Simulation summary

Within r²SCAN, Hf2Ti3As2 (space group C2/m) is found to have a mean atomic volume of 17.6 Å^3/atom.
Ni3CuBa2P8 (space group #115) (under uniaxial strain of -1.2% in the [110] direction) was studied in PET-MAD-S 1.6 (machine-learned potential), where its mean atomic volume equals 17.7 Å^3/atom.
orthorhombic HgO was studied in vdW-DF-cx (remark: doubtful: it relaxed to a cell whose proportions differ from the given one's by over 8%), where its mean atomic volume equals 15.1 Å^3/atom. In experiments on it, the volume is 16.07 Å³/atom (diffraction).
Within HSE, Ba4OCl6 (space group #186) is found to have a mean atomic volume of 30.2 Å^3/atom. When Ba4OCl6 (P63mc) is measured, the volume is 29.31 Å³/atom (diffraction).
Within r²SCAN+rVV10, C2H3ClCuN (space group #62) is found to have a mean atomic volume of 12.1 Å^3/atom. As measured, it has a volume of 13.11 Å³/atom (diffraction).
NbZrC (space group #164) (2/2 SL) was studied in PET-OMat-S (machine-learned potential), where its mean atomic volume equals 15.6 Å^3/atom.
Within GGA-PBEsol, Ni3Co5 (space group #65) is found to have a mean atomic volume of 10.4 Å^3/atom.
Within r²SCAN, FeMn (space group #129) is found to have a mean atomic volume of 13.1 Å^3/atom.